r2SCAN run on cubic GaN, 6 GPa finished: isotropically averaged linear thermal expansion coefficient (TEC) at room temperature = 2.935 ×10⁻⁶ K⁻¹, mean Gruneisen parameter ⟨γ⟩ (300 K) = 0.760, C_p at room temperature = 34.32 J/(mol K), absolute entropy at 298.15 K = 31.20 J/(mol K) [measured: GaN (P63mc) at ambient pressure: linear thermal expansion coefficient 5.6 10⁻⁶/K (single crystal, substrate), heat capacity 36 J/(mol K), standard entropy 36.5 J/(mol K) (powder, 298 K, heat-capacity calorimetry)]
r2SCAN run on VMo3 in Fm-3m finished: isotropically averaged linear thermal expansion coefficient (TEC) at room temperature = 5.108 ×10⁻⁶ K⁻¹, mean Gruneisen parameter ⟨γ⟩ (300 K) = 1.545, C_p at room temperature = 93.16 J/(mol K), absolute entropy at 298.15 K = 105.80 J/(mol K)
PBEsol run on B2 ScRu in Pm-3m, no. 221 finished: isotropically averaged linear thermal expansion coefficient (TEC) at room temperature = 8.962 ×10⁻⁶ K⁻¹, mean Gruneisen parameter ⟨γ⟩ (300 K) = 1.685, C_p at room temperature = 48.52 J/(mol K), absolute entropy at 298.15 K = 63.20 J/(mol K)
PBEsol run on Mg4Se7O in R3, no. 146 finished: isotropically averaged linear thermal expansion coefficient (TEC) at room temperature = 12.54 ×10⁻⁶ K⁻¹, mean Gruneisen parameter ⟨γ⟩ (300 K) = 1.107, C_p at room temperature = 278.9 J/(mol K), absolute entropy at 298.15 K = 398.2 J/(mol K)
PET-OMAD-S (machine-learned potential) run on SrSi2 in P-3m1, no. 164 finished: isotropically averaged linear thermal expansion coefficient (TEC) at room temperature = 12.86 ×10⁻⁶ K⁻¹, mean Gruneisen parameter ⟨γ⟩ (300 K) = 1.191, C_p at room temperature = 68.37 J/(mol K), absolute entropy at 298.15 K = 88.23 J/(mol K)
PBEsol run on GaAlSe3 in Cc, no. 9 finished: isotropically averaged linear thermal expansion coefficient (TEC) at room temperature = 9.942 ×10⁻⁶ K⁻¹, mean Gruneisen parameter ⟨γ⟩ (300 K) = 0.590, C_p at room temperature = 115.90 J/(mol K), absolute entropy at 298.15 K = 173.80 J/(mol K)
PBEsol run on Ti4Ir3RhSb4 in P-43m finished: isotropically averaged linear thermal expansion coefficient (TEC) at room temperature = 6.615 ×10⁻⁶ K⁻¹, mean Gruneisen parameter ⟨γ⟩ (300 K) = 1.643, C_p at room temperature = 281.5 J/(mol K), absolute entropy at 298.15 K = 372.1 J/(mol K), birefringence (n_e − n_o) = 0.000
PET-OMAD-S (machine-learned potential) run on MgBeSe2 in P-4m2, no. 115 finished: isotropically averaged linear thermal expansion coefficient (TEC) at room temperature = 7.657 ×10⁻⁶ K⁻¹, mean Gruneisen parameter ⟨γ⟩ (300 K) = 0.785, C_p at room temperature = 87.36 J/(mol K), absolute entropy at 298.15 K = 110.72 J/(mol K)